Calculated properties

Rb<sub>2</sub>B<sub>12</sub>H<sub>12</sub> (rubidium closo-dodecaborate) (Fm-3)
functional: r²SCAN
average QTAIM atomic volume of Rb: 27.7 Å³
average QTAIM atomic volume of B: 6.7 Å³
average QTAIM atomic volume of H: 11.5 Å³

LaEuI4 (C2/c), at 600 K
functional: r2SCAN+rVV10
phonon frequency below which 50% of the heat is carried: 26 cm⁻¹
phonon frequency below which 90% of the heat is carried: 80 cm⁻¹

CdO (cadmium monoxide) (P6<sub>3</sub>/m)
functional: r²SCAN
B<sub>0</sub>: 83 GPa
measured: CdO (Fm-3m): bulk modulus = 150 GPa (powder, high-pressure X-ray diffraction)

InCrSbF<sub>6</sub> (P1)
functional: r2SCAN+U+rVV10
saturation magnetisation μ_0M_s: 0.32 T

Cu<sub>2</sub>Ga<sub>2</sub>Se<sub>3</sub>Te (C2)
functional: HSE
minimum first-shell distance around Ga: 2.436 Å
longest Ga bond length in the first coordination shell: 2.602 Å

PdTe<sub>2</sub>Se<sub>4</sub>I<sub>2</sub> (P-1)
functional: r2SCAN+rVV10
ΔE<sub>f</sub>: -0.1 eV per atom

HgBeS<sub>2</sub> (mercury beryllium sulfide) (I-42d), mercury-site vacancy, in the growth limit that most favours this defect
functional: r2SCAN with HSE06 band edges
remark: further charges may be stable
defect formation energy with E<sub>F</sub> halfway between the VBM and CBM: 1.03 eV

KIn<sub>2</sub>GaI<sub>4</sub> (potassium indium gallium iodide) (P2/m)
functional: GGA-PBEsol
Debye temperature from elastic constants: 124.6 K

Mn<sub>3</sub>Ge<sub>2</sub> (manganese germanide) (R-3m)
functional: r²SCAN
mean atomic volume: 15 A^3/atom

PuOsB<sub>2</sub> (plutonium osmium boride) (Pnma)
functional: r²SCAN
elastic constant C<sub>11</sub>: 352 GPa
elastic constant C<sub>12</sub>: 105 GPa
elastic constant C<sub>13</sub>: 157 GPa
elastic constant C<sub>22</sub>: 433 GPa
elastic constant C<sub>23</sub>: 137 GPa
elastic constant C<sub>33</sub>: 397 GPa

Ca<sub>4</sub>Ti<sub>3</sub>O<sub>10</sub> (calcium titanium oxide) (I4/mmm), under 20 GPa pressure
functional: GGA-PBEsol
average electron effective mass: 0.51 m_0

Ba-Pd-Zn compound BaPdZn (P6<sub>3</sub>/mmc)
functional: r²SCAN
interband part of Im ε(ω) at a photon energy of 0.5 eV: 28
interband part of Im ε(ω) at a photon energy of 0.75 eV: 29
interband part of Im ε(ω) at a photon energy of 1 eV: 23
interband part of Im ε(ω) at a photon energy of 1.25 eV: 19
interband part of Im ε(ω) at a photon energy of 1.5 eV: 19
interband part of Im ε(ω) at a photon energy of 2 eV: 13

CrNiP<sub>2</sub> (chromium nickel phosphide) (Pmc2<sub>1</sub>)
functional: r²SCAN
N(E<sub>F</sub>): 0.31 per eV per atom

SnGe<sub>2</sub>Si (I-42d)
functional: r²SCAN
energy above hull (E<sub>hull</sub>): 38 meV per atom
cohesive energy: 3.88 eV per atom
density: 4.92 g/cm3
DFT+SOC formation energy: 0.039 eV per atom

LaCeSi3 (Cmcm)
functional: r²SCAN
ΔE<sub>f</sub>: -0.7 eV per atom

Sc-Ir-Ga compound Sc<sub>6</sub>IrGa<sub>5</sub> (Cmmm)
functional: r²SCAN
N(E<sub>F</sub>): 0.29 per eV per atom